Computed values

Within r2SCAN with HSE06 band edges, a vacancy on the selenium sublattice (V(Se)) in GePtSe [Pca2₁] is found to have a zero-phonon transition energy for hole capture by the q = 0 defect of 0.52 eV, a lattice relaxation energy for hole capture by the 0 charge state of 0.13 eV, an average phonon energy for hole capture in charge state 0 of 15 meV and a peak emission energy Eem for hole capture at charge 0 (if radiative) of 0.40 eV.
Within HISS, Ag₂BaInMg [I4̄m2] is found to have a lowest Γ-point phonon frequency excluding acoustic modes (imaginary reported as negative) of 70.99 cm-1.
Within r2SCAN, RhRu₂Zr₃ [P4/mmm] is found to have an imaginary part of the interband dielectric function at 0.5 eV of 81, an imaginary part of the interband dielectric function at 0.75 eV of 44, an imaginary part of the interband dielectric function at 1 eV of 29, an imaginary part of the interband dielectric function at 1.25 eV of 26, an imaginary part of the interband dielectric function at 1.5 eV of 24 and an imaginary part of the interband dielectric function at 2 eV of 17.
C₄O₂Se₄ [P2₁/c] (lattice fixed to that of C₄O₂S₄) was studied in rVV10, where its harmonic average of the effective mass of holes over crystal directions equals 1.827 m₀.
Within r2SCAN+rVV10, C10H7ClO [Pna21] is found to have an E above hull of 195 meV per atom, a cohesive energy of 5.26 eV atom⁻¹ and a crystallographic density Dx of 1.56 g/cm³.
Within HSE06, AlCa₃FeO₁₂Si₃ [Ia3̄] is found to have a largest magnitude of the magnetisation integrated over one Fe-centred atomic sphere of 4.09 Bohr magnetons.
Within r2SCAN, ordered LaGa₂.₅Al₀.₅ [Amm2] is found to have an imaginary part of the interband dielectric function at 0.5 eV of 40, an imaginary part of the interband dielectric function at 0.75 eV of 37, an imaginary part of the interband dielectric function at 1 eV of 38, an imaginary part of the interband dielectric function at 1.25 eV of 42, an imaginary part of the interband dielectric function at 1.5 eV of 44 and an imaginary part of the interband dielectric function at 2 eV of 27.
AgAu₄Cu₂ [Pbam] was studied in r2SCAN, where its volume per atom equals 16.6 A^3/atom.
a GeNi₃S₄(111) slab [C2] (S termination above 3 S, from the bulk band edges) was studied in r2SCAN, where its valence band maximum below the vacuum level equals 5.91 eV.
Within r2SCAN+rVV10, CdCu₂Se₂SiTe₂ [Fmm2] is found to have a bulk modulus B of 62 GPa.
Sr3Fe3Si2SbO14 [P321] (spins up-up-down) was studied in WC, where its maximum atom-resolved spin moment equals 3.988 Bohr magnetons and its total energy with respect to the ferromagnetically initialised state equals -46.45 meV per Fe atom. When Sr3Fe3Si2SbO14 (P321) is measured, the ordered moment is 4.31 μB (for Fe, 1.8 K, neutron powder diffraction).
Within r2SCAN0, antifluorite Na₂O is found to have a clamped-ion dielectric permittivity ε(∞) of 2.54, a frequency of the softest optical mode at the Brillouin-zone center of 250 cm-1 and a maximum phonon frequency ω_max at Γ (with NAC) of 477 cm-1.
Rh2GeSb [P21/m] was studied in r2SCAN, where its N(EF) equals 0.17 per eV per atom.
Within r2SCAN+rVV10, a BaBi₂Se₄(001) slab [Cmcm] (Se termination above Bi and, on the other side, BaSe termination above Se) is found to have a surface energy γ̄ (mean of top and bottom surfaces) of 0.42 J m-2 and a tensile surface stress averaged over both faces and all in-plane directions of -0.3 N/m.
Cu2CrF6 [Pnnm] was studied in r2SCAN+U, where its EFG Vzz (Cu) equals -11.0 ×10²¹ V/m², its (Vxx − Vyy)/Vzz at the Cu site equals 0.07, its modulus of the copper nuclear quadrupole coupling e²Qq/h equals 58.3 MHz, its highest Cu NQR frequency equals 29.1 MHz, its EFG Vzz (Cr) equals 1.60 ×10²¹ V/m² and its (Vxx − Vyy)/Vzz at the Cr site equals 0.23.
Al₆Au₃La₂ [P6̄2m] was studied in r2SCAN, where its enthalpy of formation equals -0.68 eV atom⁻¹.